First-principles data

compound	space group	case	functional	average volume per atom [A^3/atom]	expt.
B1 common salt	-	at 2 GPa	PET-MAD-S 1.6 (machine-learned potential)	20.7	NaCl (Fm-3m) at ambient pressure: volume = 21.99 Å³/atom (293 K, diffraction)
barium strontium platinum antimonide Ba2SrPt3Sb3	R32, #155	-	PBEsol	28.0	-
B1 rubidium hydride	-	-	PBEsol	26.0	volume = 27.50 Å³/atom (diffraction)
MoSiAs	P4/nmm, #129	-	PBE	15.6	-
CrBeBO4	C2/m, #12	-	PBE	8.0	-
CuBaSeI	Cc, #9	-	r²SCAN+rVV10	31.2	-
MgNiF6	P312	-	r²SCAN+U	10.6	-
lutetium silver sulfide LuAgS2	R3m, #160	-	r2SCAN	22.6	-
strontium manganese oxide SrMn2O4	P2_1/m, #11	-	r²SCAN+U+rVV10	11.5	-
hexagonal molybdenum monophosphide	-	+0.75% uniaxial strain along [1-100]	PET-OMAD-S (machine-learned potential)	14.1	unstrained MoP (P-6m2): volume = 14.35 Å³/atom (diffraction)
hexagonal cobaltous oxide	-	-	r²SCAN+rVV10	11.4	CoO (Fm-3m): volume = 9.65 Å³/atom (diffraction)
titanium niobium hydride Ti3NbH8	Pm-3m, #221	-	PBEsol	7.2	-
SiSe (silicon monoselenide)	C2/m, #12	-	r²SCAN+rVV10	26.2	-
orthorhombic osmium diboride	Pmmn, #59	-	r2SCAN	9.2	volume = 9.14 Å³/atom (diffraction)
titanium vanadium arsenide TiV5As2	P-4m2, #115	-	PBEsol	13.1	-
cesium gold arsenide CsAu2As	Fd-3m, #227	-	HSEsol	41.6	-
dolomite (MgCaC2O6)	-	-2% biaxial strain in the (0001) plane	PET-OMat-S (machine-learned potential)	10.8	unstrained MgCaC2O6 (R-3): volume = 10.71 Å³/atom (diffraction)
sodium titanium tungsten oxide Na2TiWO6	R3, #146	-	HSE06	12.2	-
cesium platinum selenide Cs2Pt3Se4	Fmmm, #69	-	PBE	31.4	-
CsMgF3 (caesium magnesium fluoride)	Pm-3m, #221	-	PBEsol	14.6	-
B1 magnesium monosulfide	-	+2% biaxial strain in the (001) plane	PET-OMat-S (machine-learned potential)	18.4	unstrained MgS (Fm-3m): volume = 17.61 Å³/atom (diffraction)
antifluorite sodium monoxide	-	-	PBE	14.6	volume = 14.25 Å³/atom (diffraction)
TaGeSi	P3_212, #153	-	r2SCAN	15.2	-
Na-Sr-Zn-Bi compound Na2SrZnBi2	R-3m, #166	-	HSE06	35.5	-